Simulation summary

When Ba on K's site in scheelite-type KTcO4 (I41/a) (in the growth that favours it most) is calculated with r2SCAN with HSE06 band edges (remark: further charges may be stable; Its formation energy is below zero at every Fermi level, so either the crystal takes up this defect in bulk, or a competing phase that would limit it isn't listed), the formation energy with the Fermi level at midgap is -1.42 eV.
When Na2Ti3Cl8 (C2/m) is calculated with r2SCAN+U, the one-dimensional rms displacement of Na atoms at 298 K is 0.162 Å, the one-dimensional rms displacement of Ti atoms at 298 K is 0.124 Å and the one-dimensional rms displacement of Cl atoms at 298 K is 0.136 Å.
We ran DFT (r2SCAN) on ScTi3Ir4 (P4/mmm) and found that its imaginary dielectric function ε2 (interband only) at 3 eV is 22 and its imaginary dielectric function ε2 (interband only) at 5 eV is 15.
When TaAu2 (Cmmm) is calculated with SevenNet-0 (machine-learned potential), the enthalpy of formation is -0.1 eV/atom.
We ran DFT (r2SCAN) on rock-salt cadmium monosulfide (Fm-3m) (under uniaxial strain of +1.5% in the [001] direction) and found that its average volume per atom is 20 A^3/atom. In experiments on unstrained CdS (F-43m), the volume is 24.81 Å³/atom (diffraction).
When a vacancy of La next to interstitial H in hexagonal La2O3 (P-3m1) is calculated with DFT (r2SCAN) (remark: the host may rearrange around v_La–H_i(0)), the metastable (0/-1) CTL above the VBM is 1.02 eV.
We ran DFT (r2SCAN) on Sc3CoSi3 (C2/m) and found that its incompressibility is 117 GPa.
When electrons in barium hexafluoridoplatinate(IV) (R-3m) is calculated with HSE06 + SOC, the Seebeck coefficient α for a doping density of 1e+18/cm³ at room temperature is -699 uV/K, the Seebeck coefficient α for a doping density of 1e+19/cm³ at room temperature is -503 uV/K, the Seebeck coefficient α for a doping density of 1e+20/cm³ at room temperature is -322 uV/K and the Seebeck coefficient α for a doping density of 1e+21/cm³ at room temperature is -185 uV/K.
When YTiRuO6 (Pmn2_1) is calculated with PBEsol+U, on the structure from r2SCAN, of the electrons alone, at long wavelengths, the refr. index is 3.042 and the n_max − n_min is 0.494.
We ran DFT (r2SCAN) on MgHf2C (P6_3/mmc) and found that its imaginary dielectric function ε2 (interband only) at 3 eV is 8.5 and its imaginary dielectric function ε2 (interband only) at 5 eV is 8.1.
We ran DFT (r2SCAN) on ZnTaO3 (P-1) and found that its shear modulus is 48.5 GPa, its elastic modulus is 132 GPa, its Poisson's ratio is 0.36, its ρ is 7.14 g/cm^3, its K is 158 GPa and its universal anisotropy is 2.4.
We ran r2SCAN+rVV10 on amorphous Hf57Ta37Zr6 oxide (remark: a learned potential made the glass; this method failed its lab check; its conductivities tend to be low) and found that its κAF at 100 K is 0.379 W m-1 K-1, its κAF at 150 K is 0.517 W m-1 K-1, its κAF at 200 K is 0.624 W m-1 K-1, its κAF at 250 K is 0.703 W m-1 K-1, its κAF at 400 K is 0.836 W m-1 K-1 and its κAF at 500 K is 0.879 W m-1 K-1.